Calculated properties

UCu4Au [F-43m]
functional: r²SCAN
bare conduction-electron plasma energy Ep: 1.51 eV
lowest plasmon frequency: 11.74 eV
solar absorptivity of the opaque material: 46 %
luminous transmittance T_lum for a 10 nm thin film: 20 %
interband ε2 averaged over 800–2500 nm: 37

Cs4CaNp3O12 [Im-3m, #229]
functional: r2SCAN+U
mean net atomic charge of Cs from Bader analysis: 0.84 e
mean net atomic charge of Ca from Bader analysis: 1.66 e
mean net atomic charge of Np from Bader analysis: 2.81 e
mean net atomic charge of O from Bader analysis: -1.12 e

Sr2YbCu2O4Cl2 [I4/mmm, #139]
functional: r2SCAN+U
per-atom electron population of the occupied O(2p) states: 5.1
centroid of the occupied O 2p PDOS (EF = 0): -4.07 eV
per-atom electron population of the occupied Cl(3p) states: 5.7
centroid of the occupied Cl 3p PDOS (EF = 0): -4.90 eV

MgCeSn [I4/mmm], +2% biaxial strain in the (100) plane
functional: r²SCAN
density of states within about 0.2 eV of the Fermi energy: 0.465 states/eV per atom
near-EF spin polarization: 42.63 %
maximum site-projected spin moment: 1.057 Bohr magnetons
strain energy per atom: 6.789 meV atom⁻¹
mean in-plane stress σ∥ (positive = tensile): 1.884 GPa
experiment: unstrained MgCeSn (Pnma): ordered moment 1.45 μB (for Ce, 2 K, neutron powder diffraction)

YZr3 [Cmcm, #63]
functional: r²SCAN
Vzz at the Y nucleus: 8.11 ×10²¹ V/m²
EFG asymmetry parameter η at the Y site: 0.32

CsRb(SH)(SeH) [P21/m]
functional: r2SCAN+rVV10
shear elastic modulus: 5 GPa
modulus of elasticity in tension: 13 GPa

PuO2(OH)2 [C2/m]
functional: r2SCAN+rVV10
convex hull distance ΔE_hull: 21 meV atom⁻¹
cohesive energy: 4.82 eV/atom
crystallographic density Dx: 6.66 g/cm³
ΔEf with SOC: -2.039 eV/atom

TaZr2 [Cmmm, #65], on the lattice of TaNb2
functional: HISS+SOC
calculated energy gap: 0.00 eV

MnHfF6 [R-3, #148]
functional: r2SCAN+U
bulk modulus: 8 GPa

In3AlN4 [Cm, #8]
functional: HSE06
formation energy: -0.26 eV/atom

Y3LiCu2 [P4/mmm, #123]
functional: HSE12
density of states within about 0.2 eV of the Fermi energy: 0.476 states/eV per atom

La3SbSe2 [Immm, #71]
functional: r2SCAN+rVV10
calculated energy gap: 0.00 eV